When barium calcium sulfide (Ba3CaS4) in #65 is calculated with r2SCAN+rVV10, the isochoric heat capacity (50 K) is 70.4 J/(mol K), the isochoric heat capacity (100 K) is 139.2 J/(mol K), the isochoric heat capacity (200 K) is 180.8 J/(mol K), the isochoric heat capacity (298 K) is 190.4 J/(mol K), the isochoric heat capacity (600 K) is 197.6 J/(mol K) and the isochoric heat capacity (1000 K) is 198.4 J/(mol K).
When Cs4HF3 in Pm-3m is calculated with r2SCAN+rVV10, the isochoric heat capacity (50 K) is 100.0 J/(mol K), the isochoric heat capacity (100 K) is 144.8 J/(mol K), the isochoric heat capacity (200 K) is 171.2 J/(mol K), the isochoric heat capacity (298 K) is 182.4 J/(mol K), the isochoric heat capacity (600 K) is 193.6 J/(mol K) and the isochoric heat capacity (1000 K) is 197.6 J/(mol K).
When α-PrB3O6 is calculated with r²SCAN, the isochoric heat capacity (50 K) is 18 J/(mol K), the isochoric heat capacity (100 K) is 54 J/(mol K), the isochoric heat capacity (200 K) is 105 J/(mol K), the isochoric heat capacity (298 K) is 141 J/(mol K), the isochoric heat capacity (600 K) is 203 J/(mol K) and the isochoric heat capacity (1000 K) is 229 J/(mol K).
When InTeI in #14 is calculated with r2SCAN+rVV10, the isochoric heat capacity (50 K) is 43.5 J/(mol K), the isochoric heat capacity (100 K) is 61.8 J/(mol K), the isochoric heat capacity (200 K) is 71.1 J/(mol K), the isochoric heat capacity (298 K) is 72.9 J/(mol K), the isochoric heat capacity (600 K) is 74.4 J/(mol K) and the isochoric heat capacity (1000 K) is 74.7 J/(mol K).
We ran r²SCAN on barium strontium titanium oxide (BaSrTiO4) in #107 and found that its isochoric heat capacity (50 K) is 30.1 J/(mol K), its isochoric heat capacity (100 K) is 72.8 J/(mol K), its isochoric heat capacity (200 K) is 123.2 J/(mol K), its isochoric heat capacity (298 K) is 145.6 J/(mol K), its isochoric heat capacity (600 K) is 165.9 J/(mol K) and its isochoric heat capacity (1000 K) is 171.5 J/(mol K).
We ran r²SCAN on K2S3O6 in Pnma and found that its isochoric heat capacity (50 K) is 69 J/(mol K), its isochoric heat capacity (100 K) is 118 J/(mol K), its isochoric heat capacity (200 K) is 168 J/(mol K), its isochoric heat capacity (298 K) is 197 J/(mol K), its isochoric heat capacity (600 K) is 242 J/(mol K) and its isochoric heat capacity (1000 K) is 261 J/(mol K).
We ran r²SCAN on β-KBH4 and found that its isochoric heat capacity (50 K) is 16.2 J/(mol K), its isochoric heat capacity (100 K) is 37.8 J/(mol K), its isochoric heat capacity (200 K) is 60.0 J/(mol K), its isochoric heat capacity (298 K) is 71.4 J/(mol K), its isochoric heat capacity (600 K) is 98.4 J/(mol K) and its isochoric heat capacity (1000 K) is 120.6 J/(mol K). When KBH4 (Fm-3m) is measured, the heat capacity is 96.2 J/(mol K) (298 K).
We ran r²SCAN on A15 Zr3Au and found that its isochoric heat capacity (50 K) is 39.6 J/(mol K), its isochoric heat capacity (100 K) is 74.8 J/(mol K), its isochoric heat capacity (200 K) is 92.4 J/(mol K), its isochoric heat capacity (298 K) is 96.4 J/(mol K), its isochoric heat capacity (600 K) is 98.8 J/(mol K) and its isochoric heat capacity (1000 K) is 99.6 J/(mol K).
When intermetallic RhIn3 in #136 is calculated with r²SCAN, the isochoric heat capacity (50 K) is 48.4 J/(mol K), the isochoric heat capacity (100 K) is 77.6 J/(mol K), the isochoric heat capacity (200 K) is 92.8 J/(mol K), the isochoric heat capacity (298 K) is 96.4 J/(mol K), the isochoric heat capacity (600 K) is 98.8 J/(mol K) and the isochoric heat capacity (1000 K) is 99.6 J/(mol K).
We ran r²SCAN on zirconium boride (ZrB12) in #225 and found that its isochoric heat capacity (50 K) is 10 J/(mol K), its isochoric heat capacity (100 K) is 36 J/(mol K), its isochoric heat capacity (200 K) is 103 J/(mol K), its isochoric heat capacity (298 K) is 164 J/(mol K), its isochoric heat capacity (600 K) is 261 J/(mol K) and its isochoric heat capacity (1000 K) is 299 J/(mol K). Experimentally, it has a heat capacity of 116 J/(mol K) (UB12 type).
We ran r²SCAN on NaTlO2 in R-3m and found that its isochoric heat capacity (50 K) is 18.4 J/(mol K), its isochoric heat capacity (100 K) is 45.2 J/(mol K), its isochoric heat capacity (200 K) is 75.6 J/(mol K), its isochoric heat capacity (298 K) is 87.2 J/(mol K), its isochoric heat capacity (600 K) is 96.4 J/(mol K) and its isochoric heat capacity (1000 K) is 98.4 J/(mol K).
We ran r²SCAN on AgSn4(PO4)6 in #2 and found that its isochoric heat capacity (50 K) is 98 J/(mol K), its isochoric heat capacity (100 K) is 242 J/(mol K), its isochoric heat capacity (200 K) is 444 J/(mol K), its isochoric heat capacity (298 K) is 570 J/(mol K), its isochoric heat capacity (600 K) is 752 J/(mol K) and its isochoric heat capacity (1000 K) is 822 J/(mol K).
We ran r²SCAN on beta-Li2SO4 in #14 and found that its isochoric heat capacity (50 K) is 18.2 J/(mol K), its isochoric heat capacity (100 K) is 42.7 J/(mol K), its isochoric heat capacity (200 K) is 84.0 J/(mol K), its isochoric heat capacity (298 K) is 111.3 J/(mol K), its isochoric heat capacity (600 K) is 149.8 J/(mol K) and its isochoric heat capacity (1000 K) is 164.5 J/(mol K). In the lab, it shows a heat capacity of 118 J/(mol K) (298.15 K, evaluated compilation).
When BaAlSi4O3N5 in #36 is calculated with r²SCAN, the isochoric heat capacity (50 K) is 29 J/(mol K), the isochoric heat capacity (100 K) is 73 J/(mol K), the isochoric heat capacity (200 K) is 151 J/(mol K), the isochoric heat capacity (298 K) is 210 J/(mol K), the isochoric heat capacity (600 K) is 295 J/(mol K) and the isochoric heat capacity (1000 K) is 328 J/(mol K).
When monoclinic SrAl2O4 is calculated with r²SCAN, the isochoric heat capacity (50 K) is 20.3 J/(mol K), the isochoric heat capacity (100 K) is 50.4 J/(mol K), the isochoric heat capacity (200 K) is 93.8 J/(mol K), the isochoric heat capacity (298 K) is 121.8 J/(mol K), the isochoric heat capacity (600 K) is 156.1 J/(mol K) and the isochoric heat capacity (1000 K) is 167.3 J/(mol K). When it is measured, the heat capacity is 119.03 J/(mol K) (298 K).
When LiLa2OsO6 in P21/c is calculated with r²SCAN, the isochoric heat capacity (50 K) is 37 J/(mol K), the isochoric heat capacity (100 K) is 89 J/(mol K), the isochoric heat capacity (200 K) is 163 J/(mol K), the isochoric heat capacity (298 K) is 199 J/(mol K), the isochoric heat capacity (600 K) is 234 J/(mol K) and the isochoric heat capacity (1000 K) is 244 J/(mol K).
We ran r2SCAN+U on V2(PO4)3 in #2 and found that its isochoric heat capacity (50 K) is 34 J/(mol K), its isochoric heat capacity (100 K) is 97 J/(mol K), its isochoric heat capacity (200 K) is 204 J/(mol K), its isochoric heat capacity (298 K) is 270 J/(mol K), its isochoric heat capacity (600 K) is 364 J/(mol K) and its isochoric heat capacity (1000 K) is 400 J/(mol K).
We ran r2SCAN+rVV10 on Pb(IO3)2 in #60 and found that its isochoric heat capacity (50 K) is 50.4 J/(mol K), its isochoric heat capacity (100 K) is 99.0 J/(mol K), its isochoric heat capacity (200 K) is 151.2 J/(mol K), its isochoric heat capacity (298 K) is 179.1 J/(mol K), its isochoric heat capacity (600 K) is 209.7 J/(mol K) and its isochoric heat capacity (1000 K) is 218.7 J/(mol K).
We ran r²SCAN on LiNbF6 in R-3 and found that its isochoric heat capacity (50 K) is 38.4 J/(mol K), its isochoric heat capacity (100 K) is 84.8 J/(mol K), its isochoric heat capacity (200 K) is 136.8 J/(mol K), its isochoric heat capacity (298 K) is 162.4 J/(mol K), its isochoric heat capacity (600 K) is 188.0 J/(mol K) and its isochoric heat capacity (1000 K) is 195.2 J/(mol K).
We ran r2SCAN+rVV10 on Ca2SiSe4 in Pnma and found that its isochoric heat capacity (50 K) is 56.7 J/(mol K), its isochoric heat capacity (100 K) is 108.5 J/(mol K), its isochoric heat capacity (200 K) is 148.4 J/(mol K), its isochoric heat capacity (298 K) is 161.0 J/(mol K), its isochoric heat capacity (600 K) is 170.8 J/(mol K) and its isochoric heat capacity (1000 K) is 173.6 J/(mol K).
We ran r2SCAN+U on SrCo3(PO4)3 in #74 and found that its isochoric heat capacity (50 K) is 42 J/(mol K), its isochoric heat capacity (100 K) is 129 J/(mol K), its isochoric heat capacity (200 K) is 249 J/(mol K), its isochoric heat capacity (298 K) is 319 J/(mol K), its isochoric heat capacity (600 K) is 416 J/(mol K) and its isochoric heat capacity (1000 K) is 450 J/(mol K).
When lanthanum titanium oxide (La2Ti2O7) in #12 is calculated with r²SCAN, the isochoric heat capacity (50 K) is 45 J/(mol K), the isochoric heat capacity (100 K) is 104 J/(mol K), the isochoric heat capacity (200 K) is 177 J/(mol K), the isochoric heat capacity (298 K) is 214 J/(mol K), the isochoric heat capacity (600 K) is 255 J/(mol K) and the isochoric heat capacity (1000 K) is 267 J/(mol K).
When In4GeSb2Te in #121 is calculated with r2SCAN+rVV10, the isochoric heat capacity (50 K) is 92.8 J/(mol K), the isochoric heat capacity (100 K) is 152.0 J/(mol K), the isochoric heat capacity (200 K) is 184.8 J/(mol K), the isochoric heat capacity (298 K) is 192.8 J/(mol K), the isochoric heat capacity (600 K) is 197.6 J/(mol K) and the isochoric heat capacity (1000 K) is 199.2 J/(mol K).
When RbBe2(BO3)F2 in #167 is calculated with r²SCAN, the isochoric heat capacity (50 K) is 32.4 J/(mol K), the isochoric heat capacity (100 K) is 63.0 J/(mol K), the isochoric heat capacity (200 K) is 107.1 J/(mol K), the isochoric heat capacity (298 K) is 139.5 J/(mol K), the isochoric heat capacity (600 K) is 189.9 J/(mol K) and the isochoric heat capacity (1000 K) is 209.7 J/(mol K).
We ran r²SCAN on Ba3MgGeN4 in Pnna and found that its isochoric heat capacity (50 K) is 54.0 J/(mol K), its isochoric heat capacity (100 K) is 101.7 J/(mol K), its isochoric heat capacity (200 K) is 159.3 J/(mol K), its isochoric heat capacity (298 K) is 187.2 J/(mol K), its isochoric heat capacity (600 K) is 213.3 J/(mol K) and its isochoric heat capacity (1000 K) is 220.5 J/(mol K).
When CoPdP in P4/nmm is calculated with r²SCAN, the isochoric heat capacity (50 K) is 15.9 J/(mol K), the isochoric heat capacity (100 K) is 36.3 J/(mol K), the isochoric heat capacity (200 K) is 58.2 J/(mol K), the isochoric heat capacity (298 K) is 66.0 J/(mol K), the isochoric heat capacity (600 K) is 72.6 J/(mol K) and the isochoric heat capacity (1000 K) is 74.1 J/(mol K).
We ran r2SCAN+rVV10 on cesium calcium magnesium chloride (Cs3Ca2MgCl9) in #164 and found that its isochoric heat capacity (50 K) is 166 J/(mol K), its isochoric heat capacity (100 K) is 268 J/(mol K), its isochoric heat capacity (200 K) is 338 J/(mol K), its isochoric heat capacity (298 K) is 357 J/(mol K), its isochoric heat capacity (600 K) is 369 J/(mol K) and its isochoric heat capacity (1000 K) is 372 J/(mol K).
When inverse spinel CuGa2O4 in #74 is calculated with r²SCAN, the isochoric heat capacity (50 K) is 14.0 J/(mol K), the isochoric heat capacity (100 K) is 47.6 J/(mol K), the isochoric heat capacity (200 K) is 102.2 J/(mol K), the isochoric heat capacity (298 K) is 132.3 J/(mol K), the isochoric heat capacity (600 K) is 161.7 J/(mol K) and the isochoric heat capacity (1000 K) is 169.4 J/(mol K). Experiment gives CuGa2O4 (Fd-3m) a heat capacity of 135.03 J/(mol K) (298 K).
We ran r2SCAN+U on manganese indium molybdenum fluoride (MnInMoF6) in #163 and found that its isochoric heat capacity (50 K) is 63.9 J/(mol K), its isochoric heat capacity (100 K) is 115.2 J/(mol K), its isochoric heat capacity (200 K) is 173.7 J/(mol K), its isochoric heat capacity (298 K) is 197.1 J/(mol K), its isochoric heat capacity (600 K) is 216.9 J/(mol K) and its isochoric heat capacity (1000 K) is 221.4 J/(mol K).
We ran r²SCAN on SrIrP in P213 and found that its isochoric heat capacity (50 K) is 24.6 J/(mol K), its isochoric heat capacity (100 K) is 45.6 J/(mol K), its isochoric heat capacity (200 K) is 62.7 J/(mol K), its isochoric heat capacity (298 K) is 68.4 J/(mol K), its isochoric heat capacity (600 K) is 73.2 J/(mol K) and its isochoric heat capacity (1000 K) is 74.1 J/(mol K).
When lanthanum chromium sulfide (LaCrS3) in #62 is calculated with r²SCAN, the isochoric heat capacity (50 K) is 22.5 J/(mol K), the isochoric heat capacity (100 K) is 62.5 J/(mol K), the isochoric heat capacity (200 K) is 101.0 J/(mol K), the isochoric heat capacity (298 K) is 113.0 J/(mol K), the isochoric heat capacity (600 K) is 121.5 J/(mol K) and the isochoric heat capacity (1000 K) is 123.5 J/(mol K).
We ran r²SCAN on calcium copper oxide (CaCu6O8) in #225 and found that its isochoric heat capacity (50 K) is 33 J/(mol K), its isochoric heat capacity (100 K) is 106 J/(mol K), its isochoric heat capacity (200 K) is 228 J/(mol K), its isochoric heat capacity (298 K) is 291 J/(mol K), its isochoric heat capacity (600 K) is 350 J/(mol K) and its isochoric heat capacity (1000 K) is 364 J/(mol K).